Computed values

formula	symmetry	case	functional	remark	result	experiment
hexagonal BaFeO₃	-	point defect Sc(Ba) (site 2 of 2), 1-in-6 replacement	PBEsol+SOC	-	electronic density of states near the Fermi level (within about 0.4 eV) 0.342 states/eV per atom; M_tot per cell 18.97 Bohr magnetons; largest local spin magnetic moment μ_spin 3.630 Bohr magnetons; largest orbital moment magnitude on any atom 0.042 Bohr magnetons	-
hexagonal perovskite Ba₃Ir₂NiO₉	-	-	r²SCAN+U	-	local magnetic moment on Ni 1.74 Bohr magnetons; local magnetic moment on Ir 0.82 Bohr magnetons	-
tetragonal C₇H₅FN₃S₄	P4̄2₁m, #113	-	r²SCAN+rVV10	-	saturation magnetization 0.048 T	-
tetragonal CoNi₃Sc₄	P4/mmm, #123	-	r²SCAN	-	unscreened plasma frequency 4.63 eV; Fermi velocity vF (rms) 5.07 ×10⁵ m/s; product of electrical resistivity ρ and carrier mean free path λ 12.3 ×10⁻¹⁶ Ω m²; lowest plasma frequency ωp 2.01 eV; maximum plasma energy ħω_p 5.48 eV; ρ0λ along the best axis 8.93 ×10⁻¹⁶ Ω m²	-
orthorhombic NiGe(001) contact to cubic C(100)	-	-	r²SCAN+rVV10 with HSE06 band edges	this method failed a lab check: a barrier's change between two metals on one substrate	Schottky barrier Φn 4.72 eV; Schottky barrier Φp 0.583 eV	-
trigonal BaBiO₆Sb	P3̄1c, #163	point defect V(Ba), in equilibrium with the competing phases the host would decompose into	r²SCAN with HSE06 band edges	-	formation energy (EF = Eg/2) 5.04 eV	-
C34H22N4O8	P-1	-	r²SCAN+rVV10 shifted to the HSE06 gap	-	zero-frequency electronic refractive index 1.88; high-frequency dielectric constant 3.53; optical constant n at 589 nm 1.95; zero-frequency electronic birefringence Δn(0) 0.437; birefringence value (Δn) at λ = 589 nm 0.507; constringence 16	-
Zr3Ni3Sb4	I-43d	-	r²SCAN	-	calculated density 8.27 g cm⁻³; energy relative to the most stable decomposition products 17 meV/atom; crystal binding energy relative to isolated atoms 4.82 eV atom⁻¹	-
tetragonal AgAu₄La₅	P4/mmm, #123	-	r²SCAN	-	calculated E_gap 0.00 eV	-
triclinic Cr₂Li₅Mn₃O₁₀	P1̄, #2	-	r²SCAN+U	-	net spin moment 0.00 Bohr magnetons per atom	-
rhombohedral GaTe	R3̄m, #166	-	HSE06+D3	-	calculated E_gap 0.90 eV	GaTe (layered, C2/m): band gap 1.8 eV (0 K)
C16 FeZr₂ (101)	-	Zr-terminated, with Fe beneath	r²SCAN	-	γ_surf 1.78 J/m^2	-
tetragonal Ag₂Ga₂La	I4/mmm, #139	-	r²SCAN	-	V/N 21.1 Å³/atom	-
orthorhombic As₂O₆S	P2₁2₁2, #18	point defect Asᵢ	r²SCAN+rVV10 with HSE06 band edges	further charges may be stable	emission FWHM at 300 K for electron capture in charge state +1 0.80 eV	-
Ta3Fe3Ni3AlGa2	Imm2	-	r²SCAN	-	electronic density of states near the Fermi level (within about 0.4 eV) 0.315 states/eV per atom; electron spin polarization in an energy window around EF 34.48 %; largest local spin magnetic moment μ_spin 1.492 Bohr magnetons; formation energy referenced to the F4̄3m phases of TaFeNiAl and TaFeNiGa -0.704 meV/atom	-
orthorhombic AsPr₃Se₂	Immm, #71	-	r²SCAN, with independent particles	-	thin-film extinction coefficient (k) at λ = 193 nm 2.04; film refractive index at 193 nm 1.99; absorber thickness for OD = 3 at λ = 193 nm 52 nm	-
rhombohedral Li₄S₈UY₃	R3̄m, #166	-	r²SCAN	-	net spin moment 0.19 Bohr magnetons per atom	-
orthorhombic BiBrSe	Pnma, #62	-	r²SCAN+rVV10	-	bulk/shear modulus ratio 2.53; compressional wave velocity 2.23 km s⁻¹; transverse sound velocity 1.13 km s⁻¹; average speed of sound 1.27 km s⁻¹; Debye characteristic temperature 122 K; amorphous limit of the lattice thermal conductivity 0.26 W/(m·K)	-
rhombohedral MnO₁₂Te₃Tl₂	R3̄m, #166	-	r²SCAN	-	heat of formation -1.20 eV atom⁻¹	-
hexagonal As₃Ba₂Cu₆	P6̄2m, #189	-	r²SCAN	-	EFG tensor eigenvalue Vzz for Ba 0.29 ×10²¹ V/m²; η of the EFG at Ba 0.00; modulus of the barium nuclear quadrupole coupling e²Qq/h 1.68 MHz; maximum barium nuclear quadrupole resonance (NQR) frequency 0.838 MHz; EFG tensor eigenvalue Vzz for As 4.43 ×10²¹ V/m²; η of the EFG at As 0.28	-
rhombohedral Sb₂Se₂Te	R3̄m, #166	-	r²SCAN+D3(BJ)	-	V/N 28.7 Å³/atom	Sb2Se2Te (R3m): volume 28.79 Å³/atom (diffraction)
rhombohedral AgO₈S₂Sb	R3̄, #148	p-type transport	HSE06+SOC	-	thermoelectric power (TEP) at 900 K with doping of 1e+18 per cubic centimetre 826 uV/K; thermoelectric power (TEP) at 900 K with doping of 1e+19 per cubic centimetre 628 uV/K; thermoelectric power (TEP) at 900 K with doping of 1e+20 per cubic centimetre 428 uV/K; thermoelectric power (TEP) at 900 K with doping of 1e+21 per cubic centimetre 225 uV/K	-
tetragonal AgHoTe₂	P4̄2₁m, #113	mobile electrons	r²SCAN+SOC	The undoped crystal's own electrons and holes change the coefficient by 10 μV/K or more up to 10¹⁸ per cm³ at 900 K, and the second set's often at heavier doping and lower temperature too. Those values hang on the gap, and on giving electrons and holes the same relaxation time. r2SCAN usually makes a gap too narrow. In the DFT code and without spin-orbit coupling, HSE06 gives these bands a gap of 1.42 eV	thermoelectric power (TEP) at 300 K with doping of 1e+18 per cubic centimetre -465 uV/K; thermoelectric power (TEP) at 300 K with doping of 1e+19 per cubic centimetre -275 uV/K; thermoelectric power (TEP) at 300 K with doping of 1e+20 per cubic centimetre -131 uV/K; thermoelectric power (TEP) at 300 K with doping of 1e+21 per cubic centimetre -47 uV/K	-
cubic IOTl₃	Pm3̄m, #221	-	N12	doubtful	softest optical mode frequency at q = 0 (negative if unstable) -284.8 cm^-1	-
4Ha-NbSe₂	-	-	r²SCAN+rVV10	without LO-TO splitting	ω_max(Γ) 301 cm^-1	-
MoPd12Al3	P4/mmm	-	r²SCAN	-	density of electronic states at εF 0.55 per eV per atom	-
Ba2BiInSe5	Cmc21	on the r2SCAN+rVV10 structure	DD-r²SCANH with spin-orbit coupling	-	calculated lowest direct bandgap 2.20 eV	-
monoclinic Co₂Sn₅	C2/c, #15	-	r²SCAN+DMFT at 600 K with a fixed double counting	-	magnetic-ion PDOS normalized to the total DOS at the poorer DMFT gap edge (0 when the gap is absent or determined by a wide band) 0.00 %	-
tetragonal Ga₃Pt₁₂Si	P4/mmm, #123	-	r²SCAN	-	V/N 14.8 Å³/atom	-
rhombohedral Ca₂InPd₃	R3̄m, #166	-	r²SCAN	-	mean net atomic charge of Ca from Bader analysis 1.35 e; mean net atomic charge of Pd from Bader analysis -0.91 e; mean net atomic charge of In from Bader analysis 0.02 e	-
orthorhombic CCoCr₂	Pnma, #62	-	r²SCAN	-	average QTAIM atomic volume of Cr 9.8 Å³; average QTAIM atomic volume of Co 11.2 Å³; average QTAIM atomic volume of C 9.2 Å³	-
triclinic C₈H₅Br₃FNO	P1̄, #2	-	r²SCAN+rVV10	-	splitting of the top two valence bands 0.12 eV	-